r²SCAN+U+rVV10 gives CoPbRbCl5 (space group C2/c) an energy above hull (E_hull) of 69 meV per atom, a calculated density of 3.53 g/cm^3 and an E_form (SOC) of -1.394 eV atom⁻¹.

GW (G0W0 from r²SCAN) gives C8H10ClNO (space group P-1) a theoretical energy gap of 5.48 eV.

r²SCAN+rVV10 gives the stannite ZnCu2SiTe4 (1 0 2) surface (space group I-42m) a surface energy of 0.53 J/m^2.

r²SCAN+rVV10 with HSE06 band edges gives a Zn-site vacancy (V(Zn)) in ordered Cd0.5Zn0.5Te (space group R3m) (in the growth limit that most favours this defect) (remark: further charges may be stable) an E_f(q = 0, EF = E_VBM) of 1.94 eV and an E_f(q = -2, EF = E_VBM) of 2.31 eV.

r2SCAN gives Ni9SbAs2 (space group P4/mmm) an As local moment of 0.06 μ_B.

r2SCAN gives BaNaSi (space group Cmcm) a 300 K resistivity of 8-nm-wide square nanowires from r2SCAN, corrected for spin-orbit interaction where applicable of 29.7 micro-ohm cm, a τ_Drude (300 K, r2SCAN, SOC-corrected where applicable) of 21.6 fs, a phonon-limited resistivity at 77 K from the Ziman formula (r2SCAN, including any spin-orbit correction) of 4.12 micro-ohm cm, an unscreened plasma frequency (r2SCAN, spin-orbit corrected where applicable) of 3.11 eV, a temperature coefficient of the phonon-limited resistivity at 300 K (r2SCAN, with any spin-orbit correction) of 0.357 % per K and a resistivity along the most resistive direction divided by that along the least resistive (r²SCAN, any spin-orbit correction included) of 24.40.

r2SCAN predicts that Pt6Pd5Zr (space group Immm) has a formation enthalpy of -0.39 eV atom⁻¹.

PBEsol gives CuAu-type copper indium sulfide a bulk modulus of 76 GPa. Measurements on CuInS2 (I-42d) find a bulk modulus of 75 GPa.

r2SCAN gives NpCuKS3 (space group Cmcm) a Cu–S nearest-neighbor distance of 2.29 Å, a Np–S nearest-neighbor distance of 2.71 Å and a K–S nearest-neighbor distance of 3.22 Å.

r2SCAN gives Pt5ScAs (space group P4/mmm) a C33 of 288.3 GPa, a C44 of 75.74 GPa, a Poisson's ratio (Voigt–Reuss–Hill average) of 0.335, a polycrystalline P-wave velocity of 4.391 km/s, a transverse sound velocity vt of the polycrystalline aggregate of 2.188 km/s and a Debye temperature from elastic constants of 288.8 K.

r2SCAN predicts that CaCu5-type Fe5Gd has a shear modulus G of 63 GPa and a modulus of elasticity of 160 GPa.

r2SCAN predicts that GaAgSeS (space group I212121) has an Ag 4d electron count per atom (filled states) of 9.8, a silver 4d band centre (filled states only, valence band top at zero) of -3.03 eV, a Ga 4s electron count per atom (filled states) of 1.0, a gallium 4s band centre (filled states only, valence band top at zero) of -7.75 eV, a Ga 4p electron count per atom (filled states) of 1.7 and a Se 4p electron count per atom (filled states) of 4.6.

r2SCAN gives Ni2ZrP2 (space group I4/mmm) (remark: without LO-TO splitting) a highest optical phonon frequency at Γ of 446 cm⁻¹.

r2SCAN predicts that Ga4PtRh (space group P4/mmm) has a N(EF) including spin-orbit coupling of 0.39 per eV per atom.

r2SCAN gives CuPtSr2P2 (space group P-6m2) a Cu–P nearest-neighbor distance of 2.36 Å, a Pt–P nearest-neighbor distance of 2.36 Å and a Sr–P nearest-neighbor distance of 3.22 Å.

r2SCAN predicts that interfacial germanium impurity on silicon lattice sites, NiSi2(001) on Si(001) (areal density 1.69 × 10¹⁴ cm⁻²) (remark: an idealized interface; this method failed its lab check) has an n-type SBH of 0.21 eV and a ΦBp of 0.57 eV.

PET-OMat-S (machine-learned potential) gives CaAg2AlSe4 (space group I222) an atomic volume of 24.3 Å3/atom.

r2SCAN predicts that W6V5Ta (space group Immm) has a volume-normalised absorption cross-section of a small spherical particle in water over 400–700 nm of 11 μm²/μm³ and a volume-normalised absorption cross-section of a small spherical particle in water over 700–1350 nm of 4.8 μm²/μm³.

r²SCAN+rVV10 predicts that PuU2Rb3S6 (space group C2/m) has a Drude plasma frequency of 0.51 eV, an rms electron group velocity at EF of 1.23 ×10⁵ m/s, a ρλ of 265 ×10⁻¹⁶ Ω m², a minimum plasma frequency of 0.15 eV, a highest plasma frequency ωp in any direction of 0.76 eV and an electrical resistivity times electron mean free path (ρ·λ) for transport along the best axis of 127 ×10⁻¹⁶ Ω m².

r²SCAN+U+rVV10 shifted to the HSE06 gap gives Mn2BrF3 (space group P-3m1) a long-wavelength limit of the optical refractive index n∞ of 1.62, a high-frequency dielectric constant ε∞ of 2.64, an index of refraction n for 589 nm light of 1.64, an optical anisotropy Δn in the long-wavelength limit of 0.001, a birefringence Δn at 589 nm of 0.000 and an Abbe value of 45.

r2SCAN predicts that AgZnS2O8 (space group C2/m) has a mn* at 4° to the bc-plane normal of 2.3 m0, an electron effective mass along b of 3.3 m0 and an effective electron mass at 4° to the c direction of 18 m0.

PBEsol predicts that PdPtF6 (space group R-3) (+0.5% uniaxial strain along [0001]) has a density of states within about 0.2 eV of the Fermi energy of 1.165 states/eV per atom, an E_strained − E_unstrained of 0.029 meV per atom and a tension-positive uniaxial stress of 0.187 GPa.

r²SCAN+U gives Sc2Co2Ca5O12 (space group C2) an energy above hull (E_hull) of 71 meV per atom and a calculated density of 3.90 g/cm^3.

r2SCAN gives Co2ScBC (space group Cmcm) a theoretical energy gap of 0.00 eV.